Crystal	Space group	Case	measured	Theory	Remark	Result
MgAgGa	I4mm	-	-	r2SCAN	-	Vzz at the Mg nucleus -0.79 ×10²¹ V/m²; Mg quadrupolar asymmetry parameter ηQ 0.00; magnitude of CQ(Mg) 3.81 MHz; maximum magnesium nuclear quadrupole resonance (NQR) frequency 1.14 MHz; Vzz at the Ag nucleus -4.05 ×10²¹ V/m²; Ag quadrupolar asymmetry parameter ηQ 0.00
Na4BaAs2	R-3m, #166	-	-	PET-OMAD-S+D3(BJ) (machine-learned potential)	-	bulk modulus K 30 GPa
CuMnVO4	P-1, #2	-	-	r2SCAN+U	-	formation energy from the elements -1.90 eV per atom
In3GaAl2As6	Cm, #8	biaxial ε∥ = +2.4%, (001) plane	-	r2SCAN	-	calculated band gap 0.61 eV
glassy (In2O3)0.299(Ga2O3)0.194(SnO2)0.343(ZnO)0.164	-	-	-	r2SCAN with HSE06's shift	a learned potential made the glass	refractive index at 633 nm 2.050
MoPt2-type WPt2 (010)	-	3.9 Å thick	-	r2SCAN	-	average nearest-neighbor distance 2.674 Å; film thickness measured between the outermost atomic centers 2.741 Å; minimum nearest-neighbour distance 2.674 Å
Cs2MgH4	I4/mmm, #139	temp. 300 K	-	r2SCAN	-	κph ∥ a 6.4 W/(m K); κL along b 6.4 W/(m K); c-axis lattice thermal conductivity 1.7 W/(m K)
Sr3Al2N4	C2/c, #15	-	-	r2SCAN	-	avg. Bader vol. (Sr) 17.1 Å³; avg. Bader vol. (Al) 4.0 Å³; avg. Bader vol. (N) 19.4 Å³
C12H17ClFNO	P21, #4	-	-	r2SCAN+rVV10	-	electron effective mass along b 2.5 m_0; conduction-band effective mass along a 28 m_0
Zn2NiTeO6	C2/c	-	-	r2SCAN+U	-	hull distance 46 meV per atom; mass density 6.32 g/cm^3; heat of formation with spin-orbit effects included -1.408 eV per atom
Zn2CdGe3As6	C2, #5	-	-	SevenNet-0 (machine-learned potential)	without LO-TO splitting	highest phonon wavenumber at q = 0 (without LO–TO splitting) 245 cm-1
Ga2SbS	C2/m, #12	-	-	PBEsol	-	unit cell dimension a 6.532 Å; b 3.764 Å; c 6.952 Å; mass density 6.006 g/cm^3; average nearest-neighbor distance 2.682 Å; average bond length from S to its 6 closest atoms 2.637 Å
HfZr3CN3	Pm-3m, #221	neutral Vac(N) center, N-rich chemical potentials	-	r2SCAN	-	formation energy 3.73 eV
Am2(CN2)Cl2	C2/m	-	-	r2SCAN	-	conduction-band effective mass along the [101] axis 0.84 m_0; electron effective mass along b 0.86 m_0; electron mass 17° off the [10−1] direction 1.1 m_0
Cs2TlMn2Cl7	I4/mmm, #139	-	-	r2SCAN+U+rVV10	-	net spin moment 0.00 μ_B/atom
Ca3Sn2GeTe6	P1, #1	-	-	PBEsol	-	mass density 5.406 g/cm^3; average nearest-neighbor distance 3.012 Å; unit cell dimension a 6.270 Å; b 7.647 Å; c 8.829 Å; average bond length from Ge to its 3 closest atoms 2.884 Å
Mn11Ta4O21	P-3c1, #165	-	-	HSE06	-	max. abs. magnetic moment per Mn atom (within atomic spheres) 4.22 μ_B
SrLaNi4	F-43m, #216	-	-	r2SCAN	-	Im ε_inter at ħω = 3 eV 16; Im ε_inter at ħω = 5 eV 9.1
Zn2(BO3)(OH)	P21, #4	-	formation enthalpy = -3030 kJ/mol for Zn4B2H2O8 (powder, solution calorimetry in hydrochloric acid)	r2SCAN	-	formation energy from the elements -1.84 eV per atom
LiAg2Br3	Cc, #9	-	-	r2SCAN+rVV10 shifted to the HSE06 gap	-	n (λ = 589 nm, E at 9° to a) 1.91; 589 nm index of refraction with vibration direction nearly normal to (001) 1.93; n (E ∥ b, λ = 589 nm) 1.93
YCuRh2C	P4/mmm, #123	-	-	PET-OMat-S (machine-learned potential)	-	lowest zone-centre optic mode frequency (negative when imaginary) -129.3 cm-1
K2NaLiSe2	P-4m2, #115	-	-	PBEsol	-	lowest zone-centre optic mode frequency (negative when imaginary) 71.95 cm-1; directionally averaged lattice thermal conductivity κL at 300 K 1.229 W/(m K); κL perpendicular to c at 300 K 1.290 W/(m K); lattice thermal conductivity parallel to c (300 K) 1.106 W/(m K); mean phonon thermal conductivity κph at 300 K, excluding phonon-isotope scattering 1.238 W/(m K)
ZrP2O6F2	P-3m1, #164	two-dimensional structure, number of layers: 1	-	vdW-DF2	-	energy of cleavage 0.45 J m⁻²
Ca2CuZn5	Cmcm, #63	-	-	r2SCAN	-	reflectivity for light of wavelength 450 nm 71 %; reflectivity for light of wavelength 550 nm 74 %; reflectivity for light of wavelength 633 nm 77 %; reflectivity for light of wavelength 650 nm 77 %
Hg3BeSe4	I-42m, #121	-	-	r2SCANh	-	formation energy from the elements -0.44 eV per atom
Ag2GeTe2Se	Cc, #9	-	-	r2SCAN	-	volume 28.1 Å³/atom
AlH3	Cmcm	-	-	r2SCAN	-	highest lattice vibrational frequency 2071 cm-1; ⟨ωph⟩ 928 cm-1; first-moment Debye temperature 1780 K; widest gap in the phonon density of states 446 cm-1; ZPE 172.6 meV per atom; specific isochoric heat capacity cv at T = 298 K 1.29 J/g·K
double perovskite Sr2CdWO6	P21/c, #14	free carriers (electrons)	-	HSE06+SOC	-	(PF/τ)_max (300 K) 11 ×10¹⁰ W/(m K² s); (PF/τ)_max (600 K) 14 ×10¹⁰ W/(m K² s); (PF/τ)_max (900 K) 13 ×10¹⁰ W/(m K² s)
SrEr2S4	Pnma, #62	-	-	r2SCAN	4f levels left out	slope of Eg versus pressure -46.7 meV/GPa; calculated band gap volume deformation potential 3.12 eV; calculated volume deformation potential of the minimum direct band gap 3.12 eV; bulk modulus B 66.9 GPa
SrCaBiI	R-3m, #166	-	-	r2SCAN+rVV10	-	in-plane (ab) electron effective mass 0.99 m_0; electron m* (∥ c) 1.2 m_0
La4YTe5	I4/m	-	-	r2SCAN+rVV10	-	Te 5p orbital occupancy per atom 4.4; band center ε_5p − EF of occupied Te states -4.13 eV
Pd5SnTe2	I4/mmm, #139	-	-	r2SCAN+rVV10	-	elastic stiffness C11 119 GPa; elastic stiffness C12 46.1 GPa; elastic stiffness C13 30.9 GPa; elastic stiffness C33 61.6 GPa; elastic stiffness C44 36.9 GPa; elastic stiffness C66 52.5 GPa